Ba₂Cs₃O₆Pu [C2/m, monoclinic]
functional: r²SCAN+U
magnetic moment: 0.2 μB/atom

In₂K₃Te₄ [Pnnm, orthorhombic]
functional: r²SCAN+rVV10
magnetic moment: 0.0 μB/atom

BC₂Hf₃ [R-3m, rhombohedral]
functional: r²SCAN
magnetic moment: 0.0 μB/atom

AsCd₃Cr₈InS₁₅ [Pm, monoclinic]
functional: r²SCAN
magnetic moment: 0.9 μB/atom

Mo4Co3Ni3 [P3m1]
functional: GGA-PBEsol
magnetic moment: 0.5 μB/atom

body-centered cubic Tc
functional: r²SCAN
magnetic moment: 0.0 μB/atom

Ir₄Rh [I4/m, tetragonal]
functional: r²SCAN
magnetic moment: 0.0 μB/atom

SbTm₃ [P4₂/n, tetragonal]
functional: r²SCAN
remark: 4f moments left out; the magnetic order is undecided
magnetic moment: 0.2 μB/atom

Pt₃SiY₂ [Pc, monoclinic]
functional: r²SCAN
magnetic moment: 0.0 μB/atom

Cd₂N₃Ta [Cmc2₁, orthorhombic]
functional: r²SCANh
magnetic moment: 0.0 μB/atom

Cs3K3MnCl8 [R-3m]
functional: r²SCAN+U+rVV10
magnetic moment: 0.3 μB/atom

Cl₈HP₄Pu₈ [R3m, rhombohedral]
functional: r²SCAN+rVV10
remark: the magnetic order is undecided
magnetic moment: 0.0 μB/atom

Rb₂Se₄UY [P2/m, monoclinic]
functional: r²SCAN+rVV10
magnetic moment: 0.4 μB/atom

Sr3Mo2O9 [C2/c]
functional: HSE
magnetic moment: 0.0 μB/atom

Co₅Ge₄NiPd₂ [Fmm2, orthorhombic]
functional: GGA-PBEsol
magnetic moment: 0.3 μB/atom

CrCs₂Te₄Zn₂ [C2/m, monoclinic]
functional: r²SCAN+rVV10
magnetic moment: 0.0 μB/atom

Ti5Hg2Al4 [I4/mmm]
functional: r²SCAN
remark: the magnetic order is undecided
magnetic moment: 0.0 μB/atom

AlLa₃MgO₈Sr [Amm2, orthorhombic]
functional: HSE
magnetic moment: 0.0 μB/atom

Cl₄CuLi₂ [C2/m, monoclinic]
functional: r²SCAN
magnetic moment: 0.0 μB/atom

GdHS [P4/nmm, tetragonal], 4 GPa
functional: r²SCAN
magnetic moment: 2.3 μB/atom

Ge₂LaO₆Tl [C2/c, monoclinic]
functional: r²SCAN
magnetic moment: 0.0 μB/atom

F₃MoO [Imm2, orthorhombic]
functional: r²SCAN+U+rVV10
magnetic moment: 0.0 μB/atom

CrB-type BMn, -0.8% equibiaxial strain in (010)
functional: HSE
magnetic moment: 1.2 μB/atom
measured: unstrained BMn (Cmcm): saturation moment per atom 0.77 μB (10 K, vibrating-sample magnetometry)

AuMnZn₆ [P4/mmm, tetragonal], ferromagnetic (110) sheets with alternating magnetization
functional: MS0
magnetic moment: 0.0 μB/atom

CoFe₆Si₇ [P4/mmm, tetragonal]
functional: r²SCAN
magnetic moment: 0.1 μB/atom

MnNiO₆Pd [P312, trigonal]
functional: MGGAC
magnetic moment: 0.3 μB/atom

UIr3B2 [P6/mmm], +0.5% uniaxial strain along [0001]
functional: r²SCAN
magnetic moment: 0.3 μB/atom

BaCeFe₂O₆ [P4/mmm, tetragonal]
functional: r²SCAN
remark: doubtful
magnetic moment: 0.9 μB/atom

Ag₈In₈STe₁₅ [C2, monoclinic]
functional: HSEsol
magnetic moment: 0.0 μB/atom

Ba₃Np₂O₉Sc [Cm, monoclinic]
functional: r²SCAN
magnetic moment: 0.1 μB/atom

BaN₂Ti [P4/nmm, tetragonal]
functional: r²SCAN+rVV10
magnetic moment: 0.0 μB/atom

Br₆KNpRb [P-31c, trigonal]
functional: r²SCAN+U
magnetic moment: 0.3 μB/atom